{"formula": "Ba2CuScO4", "sg": "P4/mmm", "xc": "DFT (r2SCAN)", "formation energy [eV atom⁻¹]": -2.80}
{"formula": "zircon-type ytterbium phosphate", "xc": "hybrid DFT (HSE06)", "formation energy [eV atom⁻¹]": -3.02, "lab value": "formation enthalpy -1937 kJ/mol (powder, 298 K, oxide-melt drop solution calorimetry)"}
{"formula": "LiBi", "sg": "P63/mmc", "xc": "MS2", "remark": "doubtful: it includes the strain energy of another functional's geometry", "formation energy [eV atom⁻¹]": -0.20}
{"formula": "TaMnIr2", "sg": "I4/mmm", "xc": "DFT (r2SCAN)", "formation energy [eV atom⁻¹]": -0.64}
{"formula": "GaAsO4 (gallium arsenate)", "sg": "C2221", "xc": "DFT (r2SCAN)", "formation energy [eV atom⁻¹]": -1.65, "lab value": "GaAsO4 (P3121): formation enthalpy -240.6 kcal/mol (298 K)"}
{"formula": "Rb2TlCrF6", "sg": "Fm-3m", "xc": "r2SCAN+U", "formation energy [eV atom⁻¹]": -2.87}
{"formula": "Au4Bi3Sb", "sg": "I4/mmm", "xc": "PET-OMat-S (machine-learned potential)", "formation energy [eV atom⁻¹]": -0.01}
{"formula": "YTi4N5", "sg": "P1", "xc": "DFT (r2SCAN)", "formation energy [eV atom⁻¹]": -1.87}